1. BaGa2Te2S2 [Cccm]: r²SCAN and r²SCAN+rVV10 static permittivity 10.6
2. Hg2SIBr [C2/m]: hybrid DFT (HSE06) calculated least direct gap 2.12 eV, calculated band gap with spin-orbit coupling 1.95 eV, calculated least direct gap with spin-orbit coupling 1.97 eV
3. SrIrZn [Imma]: DFT (r2SCAN) width of hyperbolic range 0.00 eV, mean interband ε2 from 800 to 2500 nm 38
4. Sr5Al [R32], on the lattice of Sr5Mg: DFT-PBEsol (remark: doubtful: the average over energy may be far from the value at the Fermi level itself, and can even change the other way) density of states within about 0.2 eV of the Fermi level 1.292 states/eV per atom
5. Mn3Zn10 [Fmm2]: DFT (r2SCAN) states at the Fermi level per eV per atom of its element (Mn 3d) 0.62, states at the Fermi level per eV per atom of its element (Zn 3d) 0.007
6. Ba2Mg3In4Al [P-4m2]: DFT (r2SCAN) elastic constant (C11) 65.9 GPa, elastic constant (C12) 16.1 GPa, elastic constant (C13) 29.2 GPa, elastic constant (C33) 62.7 GPa, elastic constant (C44) 25.5 GPa, elastic constant (C66) 25.2 GPa
7. Hf3In [Pm-3m]: PBEsol + spin-orbit coupling plasma energy 3.6 eV, root mean square Fermi speed 0.39 ×10⁶ m/s, coupling weighted logarithmic mean phonon energy 12 meV, coupling weighted root mean square phonon energy 13 meV, lambda times mean square phonon energy 61 meV², phonon energy below which half of lambda lies 13 meV
8. Ti5Co [P4/mmm]: AM05 energy of formation -0.13 eV per atom
9. RbIn5S8 [C2/m], native S interstitial: r²SCAN with HSE06 band edges (remark: further charges may be stable) transition level above valence band (+4/+2) 0.34 eV, transition level below conduction band (+4/+2) 1.99 eV, transition level above valence band (+2/0) 1.15 eV, transition level below conduction band (+2/0) 1.18 eV
10. Rh8Sn [I4/mmm]: PET-OMat-S (machine-learned potential) bulk modulus 222 GPa
11. Fe3Si [Pm-3n]: hybrid DFT (HSE06) density of states within about 0.4 eV of the Fermi level 0.272 states/eV per atom, spin polarisation near the Fermi level -45.62 %, largest spin moment on one atom 3.011 μB [lab value: Fe3Si (DO3 ordered, Fm-3m): ordered moment = 1.35 μB (for Fe, polarized neutron diffraction)]
12. Mo3S4SeTe [Cm]: MGGAC hole mass (harmonic mean over directions) 0.917 m_e